First-principles data

PdCr(NH3)4O4 (I41/amd) / r2SCAN+rVV10 / energy of formation: -0.76 eV per atom
WNbSSe<sub>3</sub> (P3m1) / PBEsol+DMFT / largest lasting moment of a d shell in the paramagnet: 0.236 μB / mass enhancement of the quasiparticles: 1.140
Al<sub>4</sub>Ga<sub>4</sub>TeSe<sub>7</sub> (P3m1) / HSE06+D3(BJ) / lowest optical phonon at the zone centre (negative if imaginary): 15.83 cm⁻¹
In<sub>3</sub>Zr<sub>12</sub>Hf (P4/mmm) / r2SCAN / reflectance (450 nm): 54 % / reflectance (550 nm): 57 % / reflectance (633 nm): 59 % / reflectance (650 nm): 59 %
SrF<sub>2</sub>(111) [Fm-3m] grown on HfS<sub>2</sub>(0001) [P-3m1] / r2SCAN+rVV10 with HSE06 band edges / valence offset (film less substrate): -2.25 eV / conduction offset (film less substrate): 4.98 eV
Pd(NO<sub>3</sub>)<sub>2</sub> (palladium nitrate) (P2<sub>1</sub>/c), electron transport / HSE06+SOC (remark: The electrons are so heavy that they may hop rather than move in bands, which the calculation assumes) / Seebeck coefficient at 600 K (doping 1e+18 per cm³): -844 μV/K / Seebeck coefficient at 600 K (doping 1e+19 per cm³): -645 μV/K / Seebeck coefficient at 600 K (doping 1e+20 per cm³): -446 μV/K / Seebeck coefficient at 600 K (doping 1e+21 per cm³): -246 μV/K
GaZn<sub>2</sub>Ni<sub>5</sub>B<sub>2</sub> (P4/mbm) / r2SCAN / volume: 10.4 Å³ per atom
CaRuIn5 (P4/mmm) / r2SCAN / mean interband ε2 from 800 to 2500 nm: 34
GeSiS4 (I-4) / r2SCAN / nearest neighbours (Si–S): 2.13 Å / nearest neighbours (Ge–S): 2.23 Å
Y<sub>3</sub>La<sub>4</sub>CaSe<sub>8</sub> (R-3m) / r2SCAN+rVV10 / colour CIELAB (L*): 61 / colour CIELAB (a*): 0.00 / colour CIELAB (b*): 35 / colour CIELAB (C*): 35
Pd<sub>2</sub>Mg<sub>8</sub>Si (C2/m) / r2SCAN / absorption of a small sphere in water (400 to 700 nm): 14 μm²/μm³ / absorption of a small sphere in water (700 to 1350 nm): 4.1 μm²/μm³
AgSr<sub>4</sub> (Pm-3m) / vdW-DF2 (remark: doubtful) / density of states within about 0.2 eV of the Fermi level: 0.822 states/eV per atom
AlAg<sub>3</sub>Ba<sub>2</sub>Ge<sub>4</sub> (P-4m2) / r2SCAN / reflectance (450 nm): 49 % / reflectance (550 nm): 43 % / reflectance (633 nm): 42 % / reflectance (650 nm): 42 %
CaCo2As2 (I4/mmm) / HSE06 / net moment: 0.38 μB per atom
C2H9N9O (P-1) / r2SCAN+rVV10 shifted to the HSE06 gap / refractive index at 589 nm (at 23° from b): 1.61 / refractive index at 589 nm (at 41° from a): 1.70 / refractive index at 589 nm (at 20° from c): 1.80
Mn3Pd12Ag (P4/mmm) / r2SCAN / shear modulus: 53.0 GPa / Young's modulus: 143 GPa / Poisson ratio: 0.35 / density: 10.7 g/cm³ / hydrostatic bulk modulus: 161 GPa / universal anisotropy index: 1.3
Ga<sub>2</sub>PtRhLa (P4/nmm) / r2SCAN / resistivity times mean free path along worst axis: 34.2 ×10⁻¹⁶ Ω m²
C<sub>6</sub>H<sub>10</sub>N<sub>3</sub>O<sub>6</sub>PZn (P-1) / r2SCAN+rVV10 / mean electron mass: 8.60 electron masses
ReTcB4 (Pmmn) / r2SCAN / net moment: 0.00 μB per atom
Mn<sub>4</sub>TiSc (F-43m), Sc<sub>Ti</sub><sup>×</sup> defect, periodic cell with 24 atoms / r2SCAN+rVV10 (remark: doubtful) / density of states within about 0.4 eV of the Fermi level: 0.943 states/eV per atom / spin polarisation near the Fermi level: 17.34 % / net spin moment of the cell: 13.07 μB / largest spin moment on one atom: 1.323 μB
SiO<sub>2</sub> (silica) (P6<sub>3</sub>22) / PET-OMAD-S (machine-learned potential) (remark: without LO-TO splitting) / top optical phonon: 1245 cm⁻¹ [observed: SiO2 (P42/mnm): highest zone-centre phonon 966.2 cm⁻¹ (Raman)]
HfZrO<sub>4</sub> (HZO) (I4<sub>1</sub>/a) / r2SCAN / field gradient Vzz (Hf): 15.1 ×10²¹ V/m² / field gradient's asymmetry (Hf): 0.00 / quadrupole coupling size (Hf): 1232 MHz / highest NQR line (Hf): 264 MHz / field gradient Vzz (Zr): 6.11 ×10²¹ V/m² / field gradient's asymmetry (Zr): 0.00
InTi<sub>3</sub>C<sub>2</sub> MAX phase / r2SCAN / electrons per atom (filled shells, Ti 3d): 2.8 / band centre from the Fermi level (filled shells, Ti 3d): -2.59 eV / electrons per atom (filled shells, In 5s): 1.2 / band centre from the Fermi level (filled shells, In 5s): -5.44 eV / electrons per atom (filled shells, In 5p): 2.3 / band centre from the Fermi level (filled shells, In 5p): -2.84 eV
Pd3Zn4 (R-3m) / r2SCAN / nearest neighbours (Pd–Zn): 2.52 Å